At the r2SCAN level, cubic CsPbF3 (space group Pm-3m) shows a net magnetization of 0.00 Bohr magnetons per atom.

At the VASP (PBEsol with hybrid band edges) level, magnesium-doped GaN with a dopant concentration of 10^16.5 cm⁻³, annealed at 800 °C after growth at 960 °C, an anion share of 1 and a hydrogen partial pressure of 10^−1 bar (remark: hydrogen from H2 or its compound with the anion, whichever gives it the lower chemical potential) shows an E_A − E_V of 0.529 eV.

According to BSE on r2SCAN, (NO2)H3F4 (space group R3) has a linear dichroism in N K-edge XAS of 23.292 Mb and an energy of the first N K-edge peak below the conduction band minimum (BSE) of 10 eV.

According to PBE+D3(BJ), a sheet of brucite MgH2O2 (space group P-3m1) (5 layers) has a cleavage energy E_cl of 0.62 J m-2.

According to PBEsol, RbLaO2 (space group R-3m) has a calculated band-gap energy of 3.35 eV.

At the r2SCAN level, NaPbVO4 (space group P-1) (spin-unpolarized) shows a density of 4.72 g/cm3 and an E_coh of 4.98 eV/atom.

According to PBEsol, RhPd2H5 (space group I-4m2) has a density of 8.94 g/cm3 and a DOS at E_F of 0.22 per eV per atom.

According to PBEsol, KH (space group Fm-3m) has a hole effective mass m_h* harmonically averaged over directions of 1.090 m_e, a polycrystalline shear modulus in the Voigt-Reuss-Hill approximation of 11.13 GPa, an E_VRH of 26.70 GPa, an elastic constant C11 of 32.12 GPa, an elastic constant C12 of 6.13 GPa and an elastic constant C44 of 10.04 GPa.

At the PBEsol level, ordered ZnS0.5Te0.5 (space group P-4m2) shows a compression modulus of 62 GPa.

According to PBEsol, PtCu3 (space group Pm-3m) ((111) in-plane biaxial strain of -0.75%) has a lowest Γ-point phonon frequency excluding acoustic modes (imaginary reported as negative) of 143.8 cm⁻¹.

At the r2SCAN+D3 level, xenotime-type LuPO4 shows a heat of formation of -3.30 eV/atom. As measured, it has a formation enthalpy of -1956 kJ/mol (powder, 298.15 K, oxide-melt solution calorimetry).

At the r2SCAN level, Cu2GaSiPS3 (space group Pmn2_1) shows a density of 4.03 g/cm3, an E_compound − E_competing phases of 58 meV per atom and an E_coh of 3.95 eV/atom.

At the HSE06+D3 level, perovskite KZnF3 (space group Pm-3m) shows a heat of formation of -2.75 eV/atom.

At the PBE+D3(BJ) level, a free-standing 2D crystal of ZrTe2 (space group P-3m1) (1-layer) shows a cleavage energy E_cl of 0.56 J m-2.

At the r2SCAN level, FeNiAs (space group P-62m) shows a density of 8.14 g/cm3 and a DOS at E_F of 0.38 per eV per atom.

According to r2SCAN, Mn2Cu3Si (space group P6_3/mmc) has a heat of formation of -0.19 eV/atom.

At the rev-vdW-DF2 level, Ba2PoI2 (space group R-3m) shows a V/N of 48.6 Å^3/atom.

At the r2SCAN level, double perovskite Cs2AgAuCl6 (space group I4/mmm) shows a shear modulus of 10 GPa and a modulus of elasticity of 24 GPa.

According to r2SCAN, Mg4AuHg (space group Pmc2_1) has a heat of formation of -0.37 eV/atom.

According to r2SCAN+rVV10, Lu5In2Te8 (space group P2/m) has a heat of formation of -1.26 eV/atom.

At the r2SCAN level, TiO(SeO3) (space group P-1) shows a net magnetization of 0.00 Bohr magnetons per atom.

According to HSE06, Li2Cd3SiAs4 (space group I-42m) has a calculated E_g^dir of 0.66 eV.

At the r2SCAN level, RbFeZnP2 (space group I-4m2) shows a largest atomic magnetic moment of 3.16 μ_B, a magnetization of 0.00 T and an energy gain of the FM state over the most stable alternative spin configuration of -460 meV per magnetic atom.

According to r2SCAN, Au2Be2Pb (space group I4/mmm) has a net magnetization of 0.00 Bohr magnetons per atom.